Table 1. First ionization energy of some elements
Element	IE (eV)
lanthanum	5.58
cerium	5.54
praseodymium	5.47
neodymium	5.53